First-principles data

With PBEsol, we obtain for InBr (Fm-3m) a calculated bandgap energy of 0.82 eV. In the lab, InBr (Cmcm) shows a band gap of 2.13 eV (an indirect exciton gap, at 2 K, by wavelength-modulated absorption, on a single crystal).
Calculations on tetragonal La2FeIr4Sn3 (P-4m2) with mBEEF yield a calculated bandgap energy of 0.00 eV.
Calculations on tetragonal AgIr7 (P4/mmm) (biaxially strained by -1.5% in the (110) plane) with HSE12s+SOC yield a calculated bandgap energy of 0.00 eV.
With HSE06+D3, we obtain for trigonal Ga12PoS11 (P321) a calculated bandgap energy of 1.90 eV.
Calculations on wurtzite GaP (P63mc) (+2.4% biaxial strain in the (10-10) plane) with r²SCAN yield a calculated bandgap energy of 1.42 eV. As measured, GaP (P63mc) has a band gap of 2.19 eV (nanostructure, film, 10 K, photoluminescence excitation).
Calculations on Ca5Mg4 (I4/mmm) with r²SCAN yield a calculated bandgap energy of 0.00 eV.
Calculations on ZnIn2SnN4 (Pmn21) with HSE06 yield a calculated bandgap energy of 1.02 eV.
With HSE06, we obtain for tetragonal Ba2Ag4SnGe3 (P-4m2) a calculated bandgap energy of 0.00 eV.
Calculations on triclinic Nb4KrF22 (P-1) with HSE06 yield a calculated bandgap energy of 5.50 eV.
With HSE06, we obtain for AgCdCr4Se8 (F-43m) a calculated bandgap energy of 0.00 eV.
With HSE06, we obtain for cubic CaPd3O4 (Pm-3n) a calculated bandgap energy of 0.34 eV. When it is measured, the band gap is 0.12 eV (NaPt3O4-type, optical spectroscopy).
With HSE06, we obtain for rhombohedral Rb2Os3TaO12 (R-3m) a calculated bandgap energy of 0.97 eV.